| compound | space group | system | functional | remark | result | lab value |
|---|---|---|---|---|---|---|
| orthorhombic GdAlO3 (100) on top of orthorhombic antiperovskite Sr3SiO (100) | - | - | r²SCAN+rVV10 with HSE06 band edges | 4f levels left out | hole barrier from GdAlO3 into Sr3SiO -5.00 eV; electron barrier from Sr3SiO into GdAlO3 1.16 eV | - |
| tetragonal Zr2CoAu3 | P4mm | - | MACE-MPA-0 (machine-learned potential) | - | V/N 18.0 Å3/atom | - |
| orthorhombic BaAl2O4 | Ama2 | (001)-plane biaxial strain: +1% | r2SCAN meta-GGA | - | theoretical direct band gap 4.525 eV | BaAl2O4 (P63): optical gap 6.5 eV (roughly, at 10 K, by ultraviolet excitation spectroscopy, on a powder) |
| rhombohedral Li3Sc5Se8 | R-3m | - | isotropic Eliashberg theory in r²SCAN | - | isotropic Eliashberg T_c (r2SCAN, SOC-corrected where applicable) 0.0 K | - |
| Fm-3m RbBr(100) on F-43m GaAs(100), fit 2 | - | - | r²SCAN+rVV10 with HSE06 band edges | - | hole barrier from RbBr into GaAs -2.88 eV; electron barrier from GaAs into RbBr 1.18 eV | - |
| monoclinic Zr3Rh7Si4 (010) surface | C2/m | Zr3Rh7Si4-terminated, with Zr3Rh7Si4 beneath | r2SCAN meta-GGA | - | E_surf 2.33 J/m2 | - |
| trigonal Hf2Zr2TiSe10 | P3m1 | neutral Zr antisite on the Hf site (site 1 of 2), 45-atom simulation cell, with respect to the elemental phases | mBEEF | doubtful: it includes the strain energy of another functional's geometry | defect formation energy -0.13 eV | - |
| NdTbO2(CN2) | P3m1 | - | r2SCAN meta-GGA | - | in-plane electron effective mass m*_ab 0.70 m_e; electron mass parallel to the c-axis 1.4 m_e | - |
| orthorhombic Cr3Fe2Ni2 | Imm2 | at a pressure of 15 GPa | GGA-PBEsol | doubtful | V/N 10.1 Å3/atom | - |
| Sc3PdAl12 | P4/mmm | - | r2SCAN meta-GGA | - | lightness in the CIE L*a*b* color space 84; redness (a*) -1; CIELAB b* 2; C* (CIELAB color) 2 | - |
| AlB2-type MgB2 | P6/mmm | Zr substituting for Mg, 1 in 24 | r2SCAN meta-GGA | - | a 3.073 Å; length of lattice vector c 3.516 Å; average distance from the dopant site to its 12 nearest neighbors 2.503 Å; volume change per atom 0.487 % | - |
| orthorhombic ordered Ta0.0625Nb0.9375 | Cmmm | - | r2SCAN meta-GGA | - | lightness in the CIE L*a*b* color space 78; redness (a*) 2; CIELAB b* -3; C* (CIELAB color) 4 | - |
| Y4Zr3O12 | P-1 | Y on Zr's site, site 2i at 0.15 0.6 0.33 | r²SCAN with HSE06 band edges | - | ZPL energy for electron capture by the 0 charge state 4.82 eV; reorganization energy for electron capture by the q = 0 defect 1.30 eV; mean phonon energy E_ph for capture of an electron by the 0 charge state 52 meV; HR factor S, lower limit (e⁻ capture, charge state 0) 24.9; classical activation energy for non-radiative electron capture by a centre of charge 0 2.39 eV; PL band maximum ħω_max for radiative capture of a CBM electron in charge state 0 3.52 eV | - |
| trigonal SrNiTeO6 | P312 | - | r²SCAN+U | - | V/N 13.2 Å3/atom | - |
| monoclinic Hf2TiO | Cc | - | PBEsol+DMFT | - | largest screened d-shell local moment in the paramagnetic phase 0.094 Bohr magnetons; highest instantaneous on-site magnetic moment of the d electrons 1.599 Bohr magnetons; quasiparticle mass renormalisation 1.125 | - |
| rhombohedral ZnMnN | R3m | - | r2SCAN meta-GGA | - | number of 3d electrons per zinc atom in filled states 9.9; centroid of the occupied Zn 3d PDOS (E_F = 0) -7.43 eV; number of 3d electrons per manganese atom in filled states 5.5; centroid of the occupied Mn 3d PDOS (E_F = 0) -3.10 eV; number of 2p electrons per nitrogen atom in filled states 4.3; centroid of the occupied N 2p PDOS (E_F = 0) -4.54 eV | - |
| monoclinic Pb2Te3 | C2/c | - | r²SCAN + SOC | The undoped crystal's own electrons and holes change the coefficient by 10 μV/K or more up to 10¹⁸ per cm³ at 300 K, up to 10¹⁹ at 600 K and up to 10²⁰ at 900 K, and the second set's often at heavier doping and lower temperature too. Those values hang on the gap, and on giving electrons and holes the same relaxation time. r2SCAN usually makes a gap too narrow. HSE06 gives these bands a gap of 0.42 eV | Seebeck coefficient S of the undoped material at room temperature -80 μV/K; Seebeck coefficient S of the undoped material at 600 K -15 μV/K; Seebeck coefficient S of the undoped material at 900 K 7 μV/K | - |
| monoclinic NaCaSiO3(OH) | P2_1 | native O interstitial | r²SCAN with HSE06 band edges | further charges may be stable | transition level ε(+/0) measured from the VBM 1.21 eV; transition level ε(+/0) measured down from the CBM 5.08 eV; transition level ε(0/2-) measured from the VBM 2.99 eV; transition level ε(0/2-) measured down from the CBM 3.31 eV | - |
| trigonal NaBaMoF6 | P312 | - | r²SCAN+U | - | electric field gradient V_zz at F 6.99 ×10²¹ V/m²; electric field gradient asymmetry η at the fluorine nucleus 0.17 | - |
| orthorhombic Cs2FeO4 | Pnma | - | r²SCAN+U | - | energy above the hull (EAH) 45 meV per atom; D_calc 4.36 g cm⁻³ | - |
| melt-quenched amorphous B0.05C0.9N0.05 (3.092 g/cc) | - | - | r²SCAN+rVV10 | a learned potential made the glass | cell pressure 7.4 GPa | - |
| monoclinic Zr3Au2Ga4 | C2/m | - | r2SCAN meta-GGA | - | rigidity modulus 54.1 GPa; modulus of elasticity 142 GPa; Poisson's ratio ν 0.31; D_calc 9.67 g cm⁻³; bulk modulus −V(∂P/∂V) 118 GPa; universal anisotropy index (5G_V/G_R + K_V/K_R − 6) 2.1 | - |
| orthorhombic C3H4AgN3 | Pna2_1 | - | HSE06 hybrid DFT | - | theoretical energy band gap 5.31 eV | - |
| tetragonal PbZr3O8 | I-42m | - | r2SCAN meta-GGA | - | wavenumber of the highest-lying longitudinal polar phonon 702 1/cm | - |
| tetragonal YNbSi (100) surface | P4/nmm | 5.9 Å thick | HSE06 hybrid DFT | doubtful: it includes the strain energy of another functional's geometry | E_surf 1.97 J/m2 | - |
| tetragonal ScSn2 | I4_1/amd | - | r2SCAN meta-GGA | - | ε_2 at 0.5 eV excluding the intraband (Drude) term 107; ε_2 at 0.75 eV excluding the intraband (Drude) term 62; ε_2 at 1 eV excluding the intraband (Drude) term 41; ε_2 at 1.25 eV excluding the intraband (Drude) term 34; ε_2 at 1.5 eV excluding the intraband (Drude) term 31; ε_2 at 2 eV excluding the intraband (Drude) term 23 | - |
| orthorhombic BaZnF4 (010) covered by C49 ZrSi2 (021) | - | - | r²SCAN+rVV10 with HSE06 band edges | this method failed a lab check: a barrier's change between two metals on one substrate | n-type Schottky barrier 2.13 eV; p-type Schottky barrier 5.04 eV | - |
| VRh | Cmmm | - | r2SCAN meta-GGA | - | rigidity modulus 99.2 GPa; modulus of elasticity 260 GPa; Poisson's ratio ν 0.31; D_calc 9.51 g cm⁻³; bulk modulus −V(∂P/∂V) 226 GPa; universal anisotropy index (5G_V/G_R + K_V/K_R − 6) 0.50 | - |
| C10H18N2S2 | C2/c | - | r²SCAN+rVV10 | - | mean Bader basin volume V_Bader of C 8.7 Å³; mean Bader basin volume V_Bader of H 6.6 Å³; mean Bader basin volume V_Bader of N 10.6 Å³; mean Bader basin volume V_Bader of S 31.3 Å³ | - |
| cubic AgSbF6 | Fm-3m | - | r2SCAN meta-GGA | - | Sb–F nearest-neighbor distance 1.90 Å; Ag–F nearest-neighbor distance 2.42 Å | - |
| Ta0.5Nb0.5FeP | Pnma | substitutionally disordered alloy | r2SCAN meta-GGA | - | mixing energy -0.7 meV per atom; enthalpic interaction parameter -0.008 eV per shared site; D_calc 9.91 g cm⁻³; V/V_Vegard − 1 0.0 % | - |
| monoclinic Ti3Ru5P4 | Pm | - | r2SCAN meta-GGA | - | lightness in the CIE L*a*b* color space 80; redness (a*) -1; CIELAB b* 2; C* (CIELAB color) 2 | - |